DFT results

- Sn2Li2S3 in C2/m, No. 12: r²SCAN conduction-band effective mass 0.32 mₑ
- Ir2NiMn in I-4m2, No. 119: r2SCAN+SOC magnetocrystalline energy 2.8 meV per magnetic atom
- CuGe2P3 in Imm2, No. 44: r²SCAN density of states at the Fermi energy 0.033 per eV per atom
- ordered In0.25Al0.75Sb in P-43m, No. 215, Ce_In, in the growth that favours it most: r2SCAN+rVV10 with HSE06 band edges formation energy at the VBM for charge state +2 2.89 eV, formation energy at the VBM for charge state +1 2.52 eV, formation energy at the VBM for charge state 0 2.55 eV, formation energy at the VBM for charge state -2 5.58 eV, formation energy at the VBM for charge state -3 7.98 eV
- InGeS3 in C2/m, No. 12, nanosheet, 2 layers: MACE-MPA-0+D3(BJ) (machine-learned potential) cleavage energy 0.39 J/m^2
- Zr3Rh in Cmcm: r²SCAN worst-axis ρ0λ 17.9 ×10⁻¹⁶ Ω m²
- kusachiite (CuBi2O4), (112) slab: r2SCAN+rVV10 surface energy γ 0.81 J/m^2
- stannite HgCu2GeS4 in I-42m, No. 121, H_i: r2SCAN, against HSE06's band edges formation energy of H_i⁺ at the VBM relative to H2 gas 0.81 eV
- Zr3Te, (110) film, about 10 Å thick, with Se for the outermost Te: HSE calculated band gap Eg 0.00 eV
- Ru3CaO12 in R3c, No. 161: r²SCAN E_f -1.03 eV atom⁻¹
- Bi2Sr2O7 in Imma, No. 74, -0.5% biaxial strain in the (010) plane: r²SCAN E(ε) − E(0) 0.472 meV atom⁻¹, average in-plane stress (tensile positive) -1.000 GPa
- ordered Hf0.2Zr0.8S2 in C2/m, No. 12: r2SCAN+rVV10 orientationally averaged effective hole mass (harmonic average) 0.789 mₑ
- Ga6Rh in C2/c, No. 15: r²SCAN nearest-neighbour Ga–Ga distance 2.53 angstrom, nearest-neighbour Rh–Ga distance 2.54 angstrom
- AlCuBaSi2 in I-4m2, No. 119: LDA lowest Γ-point phonon frequency excluding acoustic modes (imaginary reported as negative) 37.69 cm^-1
- NaLi2P in Fm-3m: r2SCAN+rVV10 theoretical density 1.89 g/cm³, energy above the convex hull of competing phases 21 meV atom⁻¹, E_coh 2.64 eV atom⁻¹
- Ba4Sb2O in I4mm, No. 107: r2SCAN+rVV10 Pugh ratio (K/G) 1.75, longitudinal speed of sound 3.49 km/s, transverse elastic wave velocity vt 1.99 km/s, average sound velocity 2.21 km/s, Debye temperature (ΘD) 199 K, amorphous limit of the lattice thermal conductivity 0.38 W/m·K
- gray As, -2% uniaxial strain along [1-100]: vdW-DF3-opt2 average volume per atom 22.0 Å³/atom; vs lab value: unstrained As (R-3m): volume 21.30 Å³/atom (4 K, diffraction)
- (100)-oriented SnHgTl2Te4 surface in I-42m, No. 121, 16.8 Å film: HISS+SOC calculated band gap Eg 1.13 eV
- Ti3ZnCo2 in P4/mmm: GGA-PBEsol theoretical density 6.765 g/cm³, mean nearest-neighbour (NN) spacing 2.564 angstrom, unit-cell parameter a 2.991 angstrom, c 8.971 angstrom, mean distance d_avg of the 14 nearest atoms from the Zn site 2.825 angstrom
- TiBeRbS3 in Cmcm, No. 63: r²SCAN average volume per atom 21.3 Å³/atom
- AlGa4Mg in P-6m2, No. 187: r²SCAN abs(CQ) for Al 2.64 MHz, position of the highest-frequency peak in the aluminum NQR spectrum 0.792 MHz
- CuP4Se4I in Cmce, No. 64: r2SCAN+rVV10 copper electric field gradient (Vzz) -1.87 ×10²¹ V/m², Cu quadrupolar asymmetry parameter ηQ 0.29, abs(CQ) for Cu 9.92 MHz, position of the highest-frequency peak in the copper NQR spectrum 5.03 MHz, iodine electric field gradient (Vzz) -30.7 ×10²¹ V/m², I quadrupolar asymmetry parameter ηQ 0.89
- B6O in R-3m, No. 166, N_O: r2SCAN with HSE06 band edges (remark: further charges may be stable) zero-phonon energy for hole capture at a centre of charge -1 1.54 eV, E_rel (h⁺ capture at q = -1) 0.15 eV, average vibrational quantum for hole capture by a center of charge -1 96 meV, lower bound on the electron–phonon coupling strength (Huang–Rhys S) for hole capture at defect charge -1 1.6, peak photon energy emitted if hole capture by the -1 charge state is radiative 1.38 eV
- LiVOsGe in F-43m: HSE calculated band gap Eg 0.84 eV